Computed values

Compound	Symmetry	Case	Theory	Theoretical band gap [eV]	experimental value
Mg$_2$PbSe$_4$	I-42m, tetragonal	-	HSE	1.80	-
CuSbOSe	Pmc2$_1$, orthorhombic	-	HSE	1.27	-
RbLaO$_2$	R-3m, rhombohedral	-	evGW@r²SCAN	5.64	-
Ti$_5$WRu$_6$	Immm, orthorhombic	(001)-oriented surface, 19.4 Å film	r²SCAN+SOC	0.00	-
RbHg(HF2)F4	P-1	-	HSE	2.70	-
HgZn2Cd2STe4	P1	P1 order with 50% unlike pairs	r²SCAN	0.91	-
CdSiP2	I-42d	on the r2SCAN structure	G₀W₀@HSE06	2.33	band gap 2.1 eV (chalcopyrite, 300 K)
K$_2$SrCr$_3$H$_{12}$	R-3m, rhombohedral	-	HSE	0.00	-
SrGeVO5	C2/c	-	HSE	2.36	-
RbCoScS3	P21/m	-	HSE	2.23	-
ordered Hg$_{0.5}$Cd$_{0.5}$O	C2/m, monoclinic	-	r²SCAN	0.93	-
MgNb3Se6	P6322	-	HSE	0.00	-
Zr$_2$InN	P6$_3$/mmc, hexagonal	+0.75% biaxial strain in the (0001) plane	GGA-PBEsol	0.00	-
InRh$_3$O$_6$	Cmmm, orthorhombic	-	HSE	0.00	-
calcium thioaluminate	I422, tetragonal	-	GGA-PBEsol	3.30	CaAl2S4 (Fddd): band gap 4.63 eV (single crystal, 300 K, optical energy gap)
lead zirconate	P2$_1$/m, monoclinic	-1.2% uniaxial strain along [010]	HSE	3.81	-
Ba5Ag2P	C2/c	-	r²SCAN	0.00	-
CoAsTe	Pbca, orthorhombic	-	HSE	0.60	-
FeGaAl	I4mm, tetragonal	-	PBE0	1.78	-
Ba2TiTa2O6(BO3)2	R-3	-	r²SCANh	3.35	-
SrLaZn$_2$Ga$_2$	P-3m1, trigonal	-	TM	0.00	-
GdCu$_2$O$_4$	I4$_1$/a, tetragonal	-	r²SCAN	0.42	-
CoPtSe$_4$	P1, triclinic	-	HSE	0.00	-
Cs$_4$Zn$_3$F$_{10}$	Cmce, orthorhombic	-	HSE	7.16	-
BaMgSn	P63/mmc	-	HSE	0.15	-
HfO2	Pca21	-	HSE	6.05	HfO2 (phase not stated): band gap 5.5 eV (approximate)
CuFeTeO$_6$	P4$_2$nm, tetragonal	-	HSE	1.63	-
FeCuAl	P4/nmm, tetragonal	spins parallel	HSE	0.00	-
K8H3Cl4F	R-3m	-	HSE	5.23	-
FeB-type TiSi	Pnma	-	r²SCAN	0.00	band gap 0 eV (metallic, no gap)
Cd$_2$Zn$_3$SSe$_4$	C2, monoclinic	(100)-oriented surface, 4.6 Å film	GGA-PBEsol	1.22	-
Na$_3$Bi$_2$NpSe$_6$	C2/m, monoclinic	-	r²SCAN+rVV10	1.28	-